DFT results

1. Zr4VGa3 (I4/mcm): r²SCAN log-log slope of magnetic moment versus volume 1.83, bulk modulus of elasticity 112 GPa
2. trigonal Al1 C1 Cr1 Mn1 (P-3m1): r²SCAN volume-normalized absorption cross section of a small nanosphere in water (400–700 nm) 12 μm²/μm³, volume-normalized absorption cross section of a small nanosphere in water (700–1350 nm) 4.7 μm²/μm³
3. delta3-molybdenum mononitride: r²SCAN per-atom electron population of the occupied Mo(4d) states 4.5, occupied Mo 4d band center relative to the Fermi level -3.91 eV, per-atom electron population of the occupied N(2p) states 4.1, occupied N 2p band center relative to the Fermi level -5.81 eV
4. trigonal Ag1 Co3 Ir2 (P3m1): OFR2 ΔEf 0.17 eV/atom
5. Al7BN8 (Cm), N vacancy, site 2a at 0.42 0 0.67: r²SCAN with HSE06 band edges E(3+/2+) - E_VBM 0.81 eV, E(2+/+) - E_VBM 1.21 eV, E_CBM - E(2+/+) 3.87 eV, E(+/0) - E_VBM 4.17 eV, donor ionization energy (+/0) 0.92 eV
6. tetragonal As2 Ca1 O8 Th1 (I-4): r²SCAN computed energy band gap 4.84 eV
7. β-As2Te3 (R-3m): r²SCAN+rVV10 (remark: In frozen waves, with the same functional and other k-points, the mode nearest to the one at 15 cm⁻¹ lies at 22i, so that frequency is doubtful) pressure coefficient dω/dp of the highest optical phonon 1.2 cm-1/GPa, Grüneisen constant of the highest-frequency vibration 0.16, minimum mode Grüneisen parameter γ_min (ω ≥ 50 cm-1) -0.21, bulk modulus B 29 GPa; vs experimental value: bulk modulus 37 GPa (295 K, synchrotron powder XRD in a diamond anvil cell)
8. tetragonal GeO2(101) with a rhombohedral Bi2Te3(0001) overlayer: r²SCAN+rVV10 with HSE06 band edges valence band step from GeO2 to Bi2Te3 2.97 eV
9. cubic Mn3 Pt1 (Pm-3n), parallel spins: PBEsol net magnetization 0.41 Bohr magnetons per atom
10. pyroxmangite (MnSiO3) (P-1): r²SCAN+U energy above the ground-state hull 0.0 meV/atom, density 3.75 g cm⁻³; vs experimental value: MnSiO3 (rhodonite, P-1): density 3.726 g/cm³
11. orthorhombic Bi3 O1 Sr5 (Fmmm), point defect Sn(Bi) (9-fold site), 1 out of 12: HSE06 substitutional energy 0.70 eV
12. hexagonal Cs1 K2 (10-10) surface (P6_3/mmc), top layer Cs2K, then 2 K: r²SCAN Δz of surface Cs (positive away from the slab center) -0.17 Å, Δz of surface K (positive away from the slab center) 0.06 Å